Within r2SCAN+U+rVV10, Cr3SeI4Cl3 [P3m1] is found to have a Cr magnetic moment of 2.94 μB, a Se magnetic moment of -0.23 μB and a Cl magnetic moment of -0.03 μB.
a-Ge29Sb20Se51 was studied in r2SCAN+rVV10 (remark: a learned potential made the glass), where its material density equals 4.90 g cm⁻³.
Within r2SCAN meta-GGA, orthorhombic CaCuSn4 [Cmcm] is found to have a distance between the nearest copper and tin atoms of 2.63 Å, a shortest Sn–Sn distance of 3.11 Å and a distance between the nearest calcium and tin atoms of 3.29 Å.
Within r2SCAN meta-GGA, rhombohedral Ca2MgPd3 [R-3m] is found to have a resistivity–mean free path product along the worst axis of 19.2 ×10⁻¹⁶ Ω m².
Within GGA-PBEsol, zinc-blende magnesium telluride is found to have a direction-averaged CLTE (PBEsol, full QHA, T = 300 K) of 4.6 ppm/K and a proportion of the positive thermal expansion contribution cancelled by negative-Grüneisen phonons at room temperature in PBEsol of 56 %.
orthorhombic calcium metagermanate perovskite was studied in r2SCAN shifted to the HSE06 gap, where its photon energy at which the direct absorption coefficient reaches 1 μm⁻¹ equals 4.35 eV, its calculated absorption edge offset above E_g equals 0.46 eV, its photon energy at which the direct absorption coefficient reaches 10 μm⁻¹ equals 4.72 eV, its direct-transition absorption coefficient α(589 nm) equals 0.00 per μm and its η_max of an ideal 0.5 μm thick solar cell (direct transitions only) equals 0.0 %.
Within HSE06 hybrid DFT, orthorhombic CaZnBr4 [Cmcm] is found to have a calculated bandgap energy of 4.61 eV.
tetragonal CaRhAsF [P4/nmm] was studied in r2SCAN meta-GGA, where its formation enthalpy equals -2.14 eV atom⁻¹.
Within r2SCAN meta-GGA, trigonal Ba3ZnSb2O9 [P-3m1] (absolute temperature 300 K) is found to have a frequency below which phonons contribute 50% of κ_L in 100 nm grains of 80 cm^-1 and a frequency below which phonons contribute 90% of κ_L in 100 nm grains of 244 cm^-1.
orthorhombic Y2Co5Ga4 [Fmmm] was studied in r2SCAN meta-GGA, where its plasma frequency equals 2.77 eV, its root-mean-square Fermi velocity equals 3.34 ×10⁵ m/s, its ρλ equals 23.3 ×10⁻¹⁶ Ω m², its minimum plasma frequency equals 2.63 eV, its ω_p,max equals 3.04 eV and its ρ × λ (best axis) equals 22.1 ×10⁻¹⁶ Ω m².
Measurements on Ni on Si find a Schottky barrier for electrons of 0.6 eV (n-type) and a Schottky barrier for holes of 0.51 eV (p-type, etched surface). Within r2SCAN with HSE06 band edges, the Ni/Si(100) metal-semiconductor junction is found to have a barrier height Φ_Bn of 0.53 eV and a barrier height Φ_Bp of 0.59 eV.
Within r2SCAN meta-GGA, tetragonal BaZn2AlSn [I4mm] is found to have a C11 of 86.4 GPa, a C12 of 27.5 GPa, a C13 of 36.3 GPa, a C33 of 83.2 GPa, a C44 of 26.6 GPa and a C66 of 30.2 GPa.
orthorhombic Sr2BiSb2 [Immm] was studied in r2SCAN+rVV10, where its perceptual lightness L* equals 75, its a* value equals 0.00, its b* value equals -1 and its C* value in CIELAB color space equals 1.
Within r2SCAN meta-GGA, a (010)-oriented monoclinic Ni3Sb2As2 surface [P21/c] (slab thickness = 15.9 Å) is found to have a density of electronic states g(E) within roughly 0.2 eV on either side of the Fermi level of 0.526 states/eV per atom.
Within r2SCAN+rVV10, triclinic C32H16GeI4N8 [P-1] is found to have a mean Bader effective charge Q_B of Ge of 2.02 e, a mean Bader effective charge Q_B of C of 0.27 e, a mean Bader effective charge Q_B of N of -1.35 e, a mean Bader effective charge Q_B of H of 0.08 e and a mean Bader effective charge Q_B of I of -0.25 e.
rhombohedral Cu2NiSn3S8 [R-3m] was studied in r2SCAN meta-GGA, where its cell volume per atom equals 19.6 Å^3/atom.
Within r2SCAN meta-GGA, perovskite strontium cerate is found to have a Sr-site V_zz of -5.81 ×10²¹ V/m², a (V_xx − V_yy)/V_zz at the Sr site of 0.40, an absolute value of eQV_zz/h at the strontium nucleus of 42.9 MHz, a highest-frequency Sr NQR line of 7.05 MHz, a Ce-site V_zz of 5.45 ×10²¹ V/m² and a (V_xx − V_yy)/V_zz at the Ce site of 0.20.
Within r2SCAN meta-GGA, CuNiTe3 [Cmc21] is found to have an elastic shear modulus of 24.7 GPa, a Young modulus of 65.6 GPa, a Poisson coefficient of 0.33, a D_calc of 7.54 g cm⁻³, a K of 63.5 GPa and a Ranganathan–Ostoja-Starzewski anisotropy index of 0.40.
Within r2SCAN meta-GGA, tetragonal CuAl3As2Se2 [P-4m2] is found to have a K_0 of 74 GPa.
tetragonal HfZrMnRu [P4mm] was studied in r2SCAN meta-GGA, where its bare intraband plasma frequency ħω_p equals 4.67 eV, its smallest principal value of unscreened ħω_p equals 4.61 eV, its first (lowest) plasmon energy equals 16.17 eV, its solar absorptivity of the opaque material equals 44 %, its T_lum (film thickness 10 nm) equals 25 % and its energy width ΔE of the hyperbolic window equals 0.00 eV.
Within r2SCAN+rVV10, tetragonal BaBiSe2F [P4/nmm] is found to have a hydrostatic pressure coefficient of the energy gap of -35.9 meV/GPa, a calculated ∂E_g/∂(ln V) of 1.75 eV, a calculated direct band gap deformation potential ∂E_g,dir/∂ln V of 1.68 eV and a K of 48.8 GPa.
monoclinic Y4ZnSe2 [C2/m] was studied in r2SCAN+rVV10, where its occupation n_4d per Y atom equals 2.2, its E_F-referenced center of mass of the occupied Y 4d partial DOS equals -1.97 eV, its occupation n_3d per Zn atom equals 9.9, its E_F-referenced center of mass of the occupied Zn 3d partial DOS equals -7.46 eV, its occupation n_4p per Se atom equals 4.6 and its E_F-referenced center of mass of the occupied Se 4p partial DOS equals -4.70 eV.
Mn3OF5 [C2/m] was studied in r2SCAN+U, where its effective mass m_n* for electrons 8° away from [10−1] equals 1.9 m₀, its electron m* (∥ b) equals 3.1 m₀ and its effective mass m_n* for electrons 7° away from [101] equals 3.8 m₀.
the Hg0.125Mg0.875S0.75Te0.25/InP interface, (110) orientation, at the in-plane lattice constant of InP was studied in HSE06+SOC (remark: this method failed a lab check: barrier for electrons), where its conduction band offset ΔE_c (positive if lower in Hg0.125Mg0.875S0.75Te0.25) equals -0.284 eV.
Within r2SCAN meta-GGA, quaternary Heusler TaFeCoAl (remark: metallic, and in good metals electrons carry most of the heat) is found to have a bulk modulus divided by modulus of rigidity of 1.56, a v_l of 5.93 km s⁻¹, a transverse elastic wave velocity v_t of 3.49 km s⁻¹, an average elastic wave velocity v_m of 3.87 km s⁻¹, a Debye temperature of 489 K and an amorphous limit of the lattice thermal conductivity of 1.3 W/(m·K).
Within r2SCAN+U, tetragonal Na4UMo4O16 [I41/a] is found to have a cell volume per atom of 15.1 Å^3/atom.
When MoTe2 (P63/mmc) is measured, the bulk modulus is 39.41 GPa (powder, synchrotron X-ray diffraction in a diamond anvil cell). Within r2SCAN+rVV10, 3R-molybdenum ditelluride is found to have a hydrostatic pressure coefficient of the energy gap of -104 meV/GPa, a calculated ∂E_g/∂(ln V) of 3.30 eV, a calculated direct band gap deformation potential ∂E_g,dir/∂ln V of -0.80 eV and a K of 31.8 GPa.
Within r2SCAN meta-GGA, orthorhombic TiCo5 [Cmmm] is found to have a reflectivity at 450 nm of 61 %, a reflectivity at 550 nm of 59 %, a reflectivity at 633 nm of 58 % and a reflectivity at 650 nm of 58 %.
Within r2SCAN+U shifted to the HSE06 gap, orthorhombic magnesium manganese silicate (MgMnSiO4) [Pnma] is found to have a photon energy at which the direct absorption coefficient reaches 1 μm⁻¹ of 5.46 eV, a calculated absorption edge offset above E_g of 0.91 eV, a photon energy at which the direct absorption coefficient reaches 10 μm⁻¹ of 6.43 eV, a direct-transition absorption coefficient α(589 nm) of 0.00 per μm and a η_max of an ideal 0.5 μm thick solar cell (direct transitions only) of 0.0 %.
triclinic Cu7Ag [P-1] was studied in r2SCAN meta-GGA, where its Ag-site V_zz equals -0.64 ×10²¹ V/m² and its (V_xx − V_yy)/V_zz at the Ag site equals 0.94.
Within r2SCAN meta-GGA, SrPdAlGe2 [I-4m2] is found to have a formation enthalpy of -0.62 eV atom⁻¹.
Within HSE06 hybrid DFT, RbSr3Cu11FeO16 [Cm] is found to have a calculated smallest direct band-gap energy E_g,dir of 2.62 eV, a D_calc of 4.97 g cm⁻³ and a formation energy with respect to competing phases of 40 meV atom⁻¹.